{"compound": "ordered Ta0.5Nb0.5N(100) slab", "space_group": "Imm2", "system": "8.7 Å film", "method": "r²SCAN+rVV10", "computed band-gap energy [eV]": 0.0}
{"compound": "Ag2Ni3Cl8", "space_group": "C2/m", "method": "r²SCAN+U", "m*h,b [m_e]": 1.4, "effective hole mass parallel to a [m_e]": 2.8, "hole effective mass perpendicular to the ab plane [m_e]": 43}
{"compound": "Ba2PtO4", "space_group": "I41/acd", "method": "r2SCAN meta-GGA", "formation energy from the elements [eV atom⁻¹]": -2.0}
{"compound": "Al2GeS", "space_group": "I-42d", "method": "r²SCAN's bands fitted to HSE06's (with spin-orbit coupling)", "Eg used (HSE06+SOC) [eV]": 1.76}
{"compound": "Pd3P2S8 (palladium thiophosphate)", "space_group": "P-3m1", "method": "vdW-DF-cx", "computed direct gap Eg^dir [eV]": 1.60}
{"compound": "CaZnSi3O8", "space_group": "P-1", "system": "neutral Ca-site vacancy, Ca-rich", "method": "r2SCAN meta-GGA", "unrelaxed defect formation energy [eV]": 12.07, "change in net magnetisation [Bohr magnetons]": 2}
{"compound": "TlBa2NpF8", "space_group": "I-4m2", "method": "r2SCAN meta-GGA", "electron mass m* in the basal (ab) plane [m_e]": 2.8, "electron effective mass along the c axis [m_e]": 41}
{"compound": "C7H16F3NO3S", "space_group": "P-1", "system": "at 1 GPa", "experiment": "C7H16F3NO3S (P-1): a = 7.907, b = 8.817, c = 8.921 Å (single crystal, 173 K, single-crystal X-ray diffraction, on the paper's own axes)", "method": "HSE06+D3", "a-axis length [Å]": 7.518, "b lattice parameter [Å]": 8.360, "c-axis lattice parameter [Å]": 8.613, "mass per unit volume [g cm⁻³]": 1.543, "average nearest-neighbour interatomic distance [Å]": 1.160, "minimum first-shell distance around S [Å]": 1.427}
{"compound": "Ra2PbThO6", "space_group": "R-3", "method": "r²SCAN shifted to the HSE06 gap + SOC", "refractive index n (λ → ∞)": 2.07, "ion-clamped dielectric constant": 4.28, "refractive index at 589 nm": 2.13, "long-wavelength birefringence": 0.011, "optical anisotropy Δn (589 nm)": 0.012, "Abbe number (νd)": 24}
{"compound": "SiSeS", "space_group": "Cmmm", "system": "F atom occupying a Se lattice site", "method": "DD-RSH-CAM", "(+1/0) charge transition level above the VBM [eV]": 1.66, "(+1/0) charge transition level below the CBM [eV]": 2.14, "(0/-1) charge transition level above the VBM [eV]": 2.66, "(0/-1) charge transition level below the CBM [eV]": 1.14}
{"compound": "GaAl2Te3", "space_group": "C2/m", "method": "r²SCAN+rVV10", "formation energy from the elements [eV atom⁻¹]": -0.4}
{"compound": "C6H10Ag2I2N2S2", "space_group": "P-1", "method": "r²SCAN+rVV10", "elastic stiffness C44 [GPa]": 7.7, "elastic stiffness C55 [GPa]": 8.0, "elastic stiffness C66 [GPa]": 7.4, "elastic stiffness C14 [GPa]": 0.9, "elastic stiffness C15 [GPa]": 0.5, "elastic stiffness C16 [GPa]": -3.0}
{"compound": "TiNi15Si4", "space_group": "P4/mmm", "method": "r2SCAN meta-GGA", "⟨q_Bader⟩(Ti) [e]": 1.45, "⟨q_Bader⟩(Ni) [e]": -0.21, "⟨q_Bader⟩(Si) [e]": 0.44}
{"compound": "Sr3W5N12", "space_group": "Ia-3d", "method": "r2SCAN meta-GGA", "unsigned quadrupole coupling constant (QCC) of N [MHz]": 0.362, "highest pure quadrupole resonance frequency of nitrogen [MHz]": 0.317}
{"compound": "PuHfF7", "space_group": "P21", "method": "r²SCAN+U", "fluorine 2p occupation number per atom": 5.5, "fluorine 2p band centre (filled states only, valence band top at zero) [eV]": -5.55}
{"compound": "GeSn2", "space_group": "P3m1", "method": "GFN1-xTB (tight binding)", "atomic volume [A^3/atom]": 30}
{"compound": "HfSb(111) slab", "space_group": "P213", "system": "top layer Hf, then 3 Sb and, on the other side, top layer Sb, then 3 Hf", "method": "r2SCAN meta-GGA", "surface energy averaged over both terminations [J m-2]": 1.30, "average tensile surface stress (τ11 + τ22)/2 [N/m]": 1.6}
{"compound": "C4H12Cl4N2Pt", "space_group": "Cmce", "method": "r²SCAN+rVV10", "nitrogen 2p occupation number per atom": 3.3, "nitrogen 2p band centre (filled states only, valence band top at zero) [eV]": -8.04, "hydrogen 1s occupation number per atom": 0.6, "hydrogen 1s band centre (filled states only, valence band top at zero) [eV]": -6.35, "platinum 5d occupation number per atom": 8.6, "platinum 5d band centre (filled states only, valence band top at zero) [eV]": -1.63}
{"compound": "C6H4S4", "space_group": "P21/c", "method": "rVV10", "reciprocal of the direction-averaged inverse hole effective mass [m_e]": 2.044}
{"compound": "CuAsO4", "space_group": "C2/m", "system": "C atom occupying an O lattice site, site 4i at 0.44 0 0.14", "method": "r²SCAN+rVV10 with HSE06 band edges", "remark": "further charges may be stable", "luminescence band width at room temperature for capture of a hole by the defect with charge +1 [eV]": 0.36}
{"compound": "La4BiSe3", "space_group": "I4/mmm", "method": "r²SCAN+rVV10", "atomic volume [A^3/atom]": 30}
{"compound": "BaCaBiH", "space_group": "P4/nmm", "method": "r²SCAN+rVV10", "⟨q_Bader⟩(Ba) [e]": 1.38, "⟨q_Bader⟩(Ca) [e]": 1.31, "⟨q_Bader⟩(Bi) [e]": -1.95, "⟨q_Bader⟩(H) [e]": -0.73}
{"compound": "Zn3Al2S6", "space_group": "R3", "method": "r2SCAN meta-GGA", "⟨q_Bader⟩(Zn) [e]": 0.96, "⟨q_Bader⟩(Al) [e]": 2.35, "⟨q_Bader⟩(S) [e]": -1.26}
{"compound": "SbOBr (antimony oxybromide)", "space_group": "P4/nmm", "method": "LDA (VWN)", "reciprocal of the direction-averaged inverse hole effective mass [m_e]": 0.790}
{"compound": "ordered SrSe0.2S0.8", "space_group": "C2/m", "system": "La atom occupying a Sr lattice site, site 2a at 0 0 0, in the growth that favours it most", "method": "r²SCAN+rVV10 with HSE06 band edges", "remark": "further charges may be stable", "formation energy at the VBM for charge state +1 [eV]": -2.55, "formation energy at the VBM for charge state 0 [eV]": 0.69}
{"compound": "ordered CdS0.5Se0.5", "space_group": "I41/amd", "system": "at 2 GPa", "method": "HSE03", "computed band-gap energy [eV]": 0.5}
{"compound": "Na3Ac2PuSe6", "space_group": "C2/m", "method": "r²SCAN+rVV10 shifted to the HSE06 gap", "lowest photon energy with direct absorption coefficient α_dir ≥ 1 μm⁻¹ [eV]": 3.08, "computed onset energy in excess of the band gap Eg [eV]": 0.53, "lowest photon energy with direct absorption coefficient α_dir ≥ 10 μm⁻¹ [eV]": 4.18, "optical absorption coefficient for vertical transitions at a wavelength of 589 nm [per μm]": 0.00, "ideal PCE at 0.5 μm absorber thickness (direct transitions only) [%]": 2.1}
{"compound": "C3H16Cd2N2O14S3", "space_group": "P-1", "method": "r²SCAN+rVV10 shifted to the HSE06 gap", "index of refraction at 589 nm along a principal axis tilted 29° from a": 1.61, "refractive index n for 589 nm light polarised at 48° to the c axis": 1.62, "refractive index n for 589 nm light polarised at 52° to the c axis": 1.62}
{"compound": "La2MgNi4As3", "space_group": "P-4m2", "method": "r2SCAN meta-GGA", "La 5d PDOS at EF (states/eV/La atom)": 0.77, "La 4f PDOS at EF (states/eV/La atom)": 0.10, "Ni 3d PDOS at EF (states/eV/Ni atom)": 0.59, "As 4s PDOS at EF (states/eV/As atom)": 0.022, "As 4p PDOS at EF (states/eV/As atom)": 0.32}
{"compound": "Ti2Bi", "space_group": "I4/mmm", "method": "r2SCAN meta-GGA", "main component Vzz of the EFG tensor at Ti [×10²¹ V/m²]": -1.85, "Ti quadrupolar asymmetry parameter ηQ": 0.00, "unsigned quadrupole coupling constant (QCC) of Ti [MHz]": 11.1, "highest pure quadrupole resonance frequency of titanium [MHz]": 2.37, "main component Vzz of the EFG tensor at Bi [×10²¹ V/m²]": 1.33, "Bi quadrupolar asymmetry parameter ηQ": 0.00}
{"compound": "BaSr3Sb2O", "space_group": "I4mm", "method": "r²SCAN+rVV10 and r²SCAN", "mean LO phonon frequency ωLO [meV]": 24}
{"compound": "Sc2HfN3", "space_group": "P-3m1", "method": "GGA-PBEsol", "atomic volume [A^3/atom]": 11}